DFT results

| Formula | Space group | System | Functional | Remark | Result | observed |
|---|---|---|---|---|---|---|
| PbNbF6 | C2/m | - | r2SCAN | - | electron effective mass for density of states calculations 4.3 m_e; effective conduction band density of states (300 K) 2.3e+20 cm⁻³; E(next same-spin CB) − E(lowest CB) 0.01 eV; separation between E_c↑ and E_c↓ 0.41 eV; effective mass of a hole (m*_h) 9.6 m_e; hole density-of-states effective mass 4.9 m_e | - |
| Co2SbAs | Pmmn | - | r2SCAN | - | bulk resistivity times mean free path along the axis where the product is largest 17.8 ×10⁻¹⁶ Ω m² | - |
| Sc3Pd2Ag | P4/mmm | - | r2SCAN | - | absorptive part of the interband relative permittivity at 3 eV 6.0; absorptive part of the interband relative permittivity at 5 eV 11 | - |
| Ti5Co6Zn | Immm | - | r2SCAN | - | bulk resistivity times mean free path along the axis where the product is largest 30.6 ×10⁻¹⁶ Ω m²; spin polarization of the current 98 % | - |
| Ag2MoO4 | Fd-3m | on the r2SCAN structure | DD-RSH-CAM with spin-orbit coupling | - | theoretical lowest direct bandgap 4.62 eV | optical gap = 3.38 eV (the highest of five samples, the lowest being 3.30 eV, at an unstated temperature, by diffuse reflectance, on a powder) |
| Ca2Zn12Ga5 | R-3m | - | r2SCAN | - | reflectivity at 450 nm 76 %; reflectivity at 550 nm 74 %; reflectivity at 633 nm 74 %; reflectivity at 650 nm 73 % | - |
| Cu2CdSnTe4 | I-42m | Cd on Cu's site | HSE06 | - | (1+/0) thermodynamic transition level above the valence band edge 0.69 eV; (1+/0) thermodynamic transition level below the conduction band edge 0.02 eV | - |
| PuAl2 | Fd-3m | - | r2SCAN | - | elastic shear modulus 54.0 GPa; E 132 GPa; ν 0.22; ρ 8.24 g/cm3; bulk modulus of elasticity 77.7 GPa; universal elastic anisotropy index 0.09 | density = 8.089 g/cm³ (X-ray density) |
| Y12Co6Te | Im-3 | - | r2SCAN | - | T_ord (mean field) 331 K; asymptotic Curie temperature 331 K | - |
| RuRh3In4 | P4/mmm | - | r2SCAN | - | elastic shear modulus 76.7 GPa; E 201 GPa; ν 0.31; ρ 11 g/cm3; bulk modulus of elasticity 174 GPa; universal elastic anisotropy index 0.28 | - |
| manganese aluminum | Pm-3m | +0.8% biaxial strain in the (110) plane | r2SCAN | - | ρ 4.796 g/cm3; nearest-neighbor distance averaged over all atoms 2.631 angstrom; minimum first-shell distance around Al 2.631 angstrom; maximum first-shell Al–neighbour separation r_max 2.651 angstrom; out-of-plane strain normal to (110) -0.314 % | unstrained MnAl (τ (L1_0), P4/mmm): density = 5.2 g/cm³ |
| Sr6ScRu2O12 | C2/m | (100) surface, ending in half a plane of O over O | r2SCAN | - | tensile surface stress τ averaged over in-plane directions -0.5 N/m | - |
| Nb2Fe5GeB2 | P4/mbm | - | r2SCAN | - | D(E_F) 0.42 per eV per atom | - |
| Tb3Co2Ge7 | Cmmm | - | r2SCAN | - | ΔE_f -0.6 eV per atom | - |
| RhAsSe | P213 | holes | r2SCAN + spin-orbit coupling | The undoped crystal's own electrons and holes change the coefficient by 10 μV/K or more up to 10¹⁸ per cm³ at 900 K, and the second set's often at heavier doping and lower temperature too. Those values hang on the gap, and on giving electrons and holes the same relaxation time. r2SCAN usually makes a gap too narrow. HSE06 gives these bands a gap of 1.47 eV | thermopower at 900 K for a doping level of 1e+18 cm⁻³ 533 μV K⁻¹; thermopower at 900 K for a doping level of 1e+19 cm⁻³ 534 μV K⁻¹; thermopower at 900 K for a doping level of 1e+20 cm⁻³ 341 μV K⁻¹; thermopower at 900 K for a doping level of 1e+21 cm⁻³ 157 μV K⁻¹ | - |
| Zr2Pd2AlBi | I-42d | - | r2SCAN | - | atomic volume 21 A^3/atom | - |